Experimental results

formula	ordered moment (lab-measured) [μB]
LiCoPO4 (Pnma, olivine, for Co)	3.35
K2Ni2(SO4)3 (P213, cubic langbeinite, for Ni, 0.7 K)	2.44
RbMoPClO5 (P4/nmm, powder, for Mo, 1.5 K)	0.53